Calculated properties

Si(100)–SrSi interface, with segregated S by r²SCAN with HSE06 band edges (remark: this method failed its lab check) => electron barrier 0.36 eV, hole barrier 0.76 eV
Mg2SnSiN4 (space group I-4), -4.5% biaxial strain in the (001) plane, other dimensions held by DFT-r2SCAN => mean distance to the nearest neighbour 1.832 Å, shortest distance from Mg to its first shell of neighbours 1.993 Å, longest distance from Mg to its first shell of neighbours 2.024 Å
FeGeO3 clinopyroxene (space group C2/c) by r²SCAN+U => largest atomic moment 3.49 μB, magnetisation 0.00 T, lead of parallel spins over the best other order -3 meV per magnetic atom
Nb4B2SnO (space group P-6m2) by MACE-MPA-0 (machine-learned potential) => elastic constant C11 264.9 GPa, elastic constant C12 125.8 GPa, elastic constant C13 140.2 GPa, elastic constant C33 283.2 GPa, elastic constant C44 -10.48 GPa
Ca2CdP2 (space group Cmc2_1), T = 600 K by DFT-r2SCAN => cubic forces at classical thermal displacements percent of harmonic 26, four phonon percent of heat carrying phonons scattering 8, tunnelling percent of conductivity 16
FePdTeO6 (space group C2) by DFT-HSE06 => computed band gap 1.35 eV
YScGe2O7 (space group C2) by r²SCAN+rVV10 => computed smallest direct gap 4.753 eV
Li3Zn2SbO6 (space group C2/m) by a hybrid's calculation of manganese's light (HSE06 ΔSCF on r²SCAN+U's structure, scaled to measurement) => energy of Mn²⁺'s emission 1.42 eV
TaNi3 (space group Pmmn), -1% uniaxial strain along [100] by PBEsol+DMFT => largest lasting moment of a d shell in the paramagnet 0.061 μB, largest instantaneous moment of a d shell 1.035 μB, mass enhancement of the quasiparticles 1.260
Ca2RuCu3Ge4 (space group P-4m2) by DFT-r2SCAN => field gradient Vzz (Ca) -0.52 ×10²¹ V/m², field gradient's asymmetry (Ca) 0.28, quadrupole coupling size (Ca) 0.512 MHz, highest NQR line (Ca) 0.109 MHz, field gradient Vzz (Ru) -4.55 ×10²¹ V/m², field gradient's asymmetry (Ru) 0.00
MgCuS2 (space group P3m1), (11-20) surface, thickness t = 7.6 Å by DFT (LDA) (remark: doubtful: it includes the strain energy of another functional's geometry) => surface energy 0.58 J/m²
MnAl2O4 spinel (space group Fd-3m) by DFT-r2SCAN => isotropic shear modulus 83.1 GPa, isotropic Young's modulus 219 GPa, elastic constant C12 163 GPa, elastic constant C13 163 GPa, elastic constant C44 107 GPa, elastic constant C66 107 GPa [experiment: shear modulus 88.7 GPa (single crystal, Brillouin scattering), C12 164.8 GPa (single crystal, Brillouin scattering), C44 124.9 GPa (single crystal, Brillouin scattering)]